Calculated properties

DFT-r2SCAN gives 4Hb-TaS2 [P63/mmc] a compression modulus of 39 GPa.
r2SCAN+rVV10 predicts that cubic Hf(SeO3)2 [Pa-3] has a compression modulus of 37 GPa.
DFT-r2SCAN gives HfPd6Zn [P4/mmm] a compression modulus of 180 GPa.
DFT-r2SCAN gives rhombohedral Ga2O3 [R-3] a compression modulus of 190 GPa. In experiments on Ga2O3 (β, C2/m), the bulk modulus is 185 GPa (single crystal).
DFT-r2SCAN gives hexagonal LaAg2Ga3 [P6/mmm] a compression modulus of 85 GPa.
DFT-r2SCAN gives tetragonal Lu5Sn3O [I4/mcm] a compression modulus of 75 GPa.
r2SCAN+U+rVV10 gives monoclinic Al2TiBr8 [C2/c] a compression modulus of 12 GPa.
DFT-r2SCAN gives tetragonal YZr2Rh3 [P4/mmm] a compression modulus of 137 GPa.
DFT-PBEsol gives A15 V3Si a compression modulus of 206 GPa. In experiments on it, the bulk modulus is 171 GPa (300 K).
DFT-PBEsol predicts that hexagonal Y3Cu2PdIn3 [P-62m] has a compression modulus of 91 GPa.
DFT-r2SCAN predicts that Ba11In6O3 [I4/mcm] has a compression modulus of 33 GPa.
DFT-r2SCAN predicts that tetragonal YGeS [I4/mmm] has a compression modulus of 86 GPa.